First-principles data

formula, symmetry, method, isotropic shear modulus [GPa], isotropic Young's modulus [GPa], isotropic Poisson's ratio, elastic constant C11 [GPa], elastic constant C12 [GPa], elastic constant C13 [GPa], observed
cubic SrN2O6, No. 205, optB88-vdW, 13.8, 36.9, 0.336, 48.3, 32.2, 32.2, "shear modulus = 11.5 GPa (293 K, Hill average of single-crystal elastic constants), Young's modulus = 30.9 GPa (293 K, Hill average of single-crystal elastic constants), Poisson's ratio = 0.347 (293 K, Hill average of single-crystal elastic constants), C11 = 42.55 GPa (293 K, ultrasonic), C12 = 29.21 GPa (293 K, ultrasonic)"
Mg2Pb, Fm-3m, optB86b-vdW, 25.1, 61.5, 0.225, 64.8, 23.4, 23.4, "shear modulus = 28.3 GPa, Young's modulus = 68.2 GPa, Poisson's ratio = 0.21, C11 = 71.7 GPa, C12 = 22.1 GPa"
CrOCl, Pmmn, MS2, 19.9, 49.2, 0.235, 174, 27.7, 2.8, -
scheelite-type BaWO4, I41/a, revTPSS, 24.0, 63.3, 0.319, 91.7, 53.4, 40.4, -
rock salt CaTe, -, r²SCAN+rVV10, 27.4, 67.5, 0.230, 96.4, 14.2, 14.2, -
titanite-type CaSi2O5, -, rev-vdW-DF2, 62.5, 167, 0.334, 258, 85.7, 89.1, -
orthorhombic Fe4O5, No. 63, HSEsol, 89.4, 235, 0.314, 377, 138, 130, -
cubic GdB6, No. 221, r²SCAN+D3, 105, 265, 0.258, 500, 23.6, 23.6, "Young's modulus = 209 GPa (polycrystal, 96.7% dense), C11 = 467 GPa (single crystal, 200 K, ultrasonic), C12 = 51 GPa (single crystal, 200 K, ultrasonic)"